Calculated properties

monoclinic SrB$_{2}$O$_{5}$H$_{2}$ (space group P2$_{1}$) was studied in r2SCAN+rVV10, quasi-harmonic to first order, at constant pressure, with the electrons' part, if any, where its heat capacity at constant pressure at 300 K by r2SCAN equals 131 J/(mol K). Within PBEsol+DMFT, monoclinic Ti$_{2}$IClBr$_{4}$ (space group Pm) is found to have an electronic heat capacity coefficient γ of 40.272 mJ/(mol K²). orthorhombic AuNiLa$_{2}$ (space group Pmn2$_{1}$) was studied in r²SCAN, where its energy above hull equals 37 meV/atom, its cohesive energy equals 4.53 eV/atom, its states at Fermi level equals 0.89 per eV per atom, its unenhanced Sommerfeld coefficient equals 8.36 mJ/(mol K²), its density equals 8.73 g/cm³ and its formation energy with spin-orbit coupling equals -0.567 eV/atom. Within PBEsol+DMFT, orthorhombic CoCu$_{3}$ (space group Immm) is found to have an electronic heat capacity coefficient γ of 60.24 mJ/(mol K²). Within r2SCAN+rVV10, monoclinic ZnGeF$_{4}$ (space group C2/c) is found to have an isochoric heat capacity (50 K) of 32.4 J/(mol K), an isochoric heat capacity (100 K) of 73.8 J/(mol K), an isochoric heat capacity (200 K) of 116.4 J/(mol K), an isochoric heat capacity (298 K) of 132.0 J/(mol K), an isochoric heat capacity (600 K) of 144.6 J/(mol K) and an isochoric heat capacity (1000 K) of 147.6 J/(mol K). monoclinic lanthanum oxyorthosilicate (La2SiO5) (space group C2/c) was studied in r²SCAN, where its isochoric heat capacity (50 K) equals 32.8 J/(mol K), its isochoric heat capacity (100 K) equals 73.6 J/(mol K), its isochoric heat capacity (200 K) equals 123.2 J/(mol K), its isochoric heat capacity (298 K) equals 150.4 J/(mol K), its isochoric heat capacity (600 K) equals 182.4 J/(mol K) and its isochoric heat capacity (1000 K) equals 192.8 J/(mol K). Within r²SCAN, tetragonal MnWV$_{2}$ (space group P4/mmm) is found to have an energy above hull of 49 meV/atom, a cohesive energy of 5.24 eV/atom, a states at Fermi level of 0.42 per eV per atom, an unenhanced Sommerfeld coefficient of 4.00 mJ/(mol K²), a density of 10.15 g/cm³ and a formation energy with spin-orbit coupling of -0.099 eV/atom. Within r²SCAN, YNiHf2N4 (space group Cmcm) is found to have an energy above hull of 54 meV/atom, a cohesive energy of 6.63 eV/atom, a states at Fermi level of 0.22 per eV per atom, an unenhanced Sommerfeld coefficient of 4.08 mJ/(mol K²), a density of 9.83 g/cm³ and a formation energy with spin-orbit coupling of -1.542 eV/atom. Within r²SCAN, monoclinic ZnNi$_{4}$Co$_{2}$ (space group C2/m) is found to have an energy above hull of 55 meV/atom, a cohesive energy of 4.25 eV/atom, a states at Fermi level of 0.81 per eV per atom, an unenhanced Sommerfeld coefficient of 13.37 mJ/(mol K²) and a density of 9.12 g/cm³. tetragonal Ag$_{4}$SeF$_{3}$ (space group I4/mmm) was studied in r²SCAN, where its energy above hull equals 32 meV/atom, its cohesive energy equals 2.98 eV/atom, its states at Fermi level equals 0.50 per eV per atom, its unenhanced Sommerfeld coefficient equals 9.36 mJ/(mol K²) and its density equals 7.29 g/cm³. Gd3ONSe2 (space group C2/m) was studied in r²SCAN, where its vibrational entropy (50 K) equals 25.2 J/(mol K), its vibrational entropy (100 K) equals 77.0 J/(mol K), its vibrational entropy (200 K) equals 161.0 J/(mol K), its vibrational entropy (298 K) equals 219.8 J/(mol K), its vibrational entropy (600 K) equals 334.6 J/(mol K) and its vibrational entropy (1000 K) equals 422.1 J/(mol K). L12 Pd$_{3}$Mn was studied in r2SCAN, harmonic, where its most imaginary phonon (negative, or 0 if there is none) by r2SCAN equals 0 cm⁻¹, its top of the phonon spectrum by r2SCAN equals 238 cm⁻¹, its mean phonon frequency by r2SCAN equals 147 cm⁻¹, its ratio of the lowest phonon gap's upper edge to its lower (1 if there is no gap) by r2SCAN equals 1, its zero-point energy by r2SCAN equals 27.3 meV per atom and its vibrational entropy at 298 K by r2SCAN equals 142.0 J/(mol K). rhombohedral Fe$_{8}$Hf$_{3}$Si (space group R3m) was studied in r²SCAN, where its energy above hull equals 118 meV/atom, its cohesive energy equals 5.28 eV/atom, its states at Fermi level equals 0.40 per eV per atom, its unenhanced Sommerfeld coefficient equals 11.4 mJ/(mol K²), its density equals 10.09 g/cm³ and its formation energy with spin-orbit coupling equals -0.193 eV/atom. Within r²SCAN, tetragonal Pd$_{2}$CaGe$_{2}$ (space group I4/mmm) is found to have an energy above hull of 0.0 meV/atom, a cohesive energy of 4.34 eV/atom, a states at Fermi level of 0.50 per eV per atom, an unenhanced Sommerfeld coefficient of 5.85 mJ/(mol K²) and a density of 7.05 g/cm³. As measured, it has a Sommerfeld coefficient of 8.8 mJ/(mol K²) (from 0.45 to 4.0 K, from the heat capacity, on a single crystal). Within r2SCAN, harmonic, cubic V$_{7}$Ge (space group Pm-3) is found to have a ratio of the lowest phonon gap's upper edge to its lower (1 if there is no gap) by r2SCAN of 1, a zero-point energy by r2SCAN of 41.2 meV per atom and a vibrational entropy at 298 K by r2SCAN of 205.6 J/(mol K). Within r²SCAN, Y3Rh2Ga9 (space group Immm) is found to have an energy above hull of 28 meV/atom, a cohesive energy of 4.23 eV/atom, a states at Fermi level of 0.31 per eV per atom, an unenhanced Sommerfeld coefficient of 10.4 mJ/(mol K²) and a density of 7.41 g/cm³.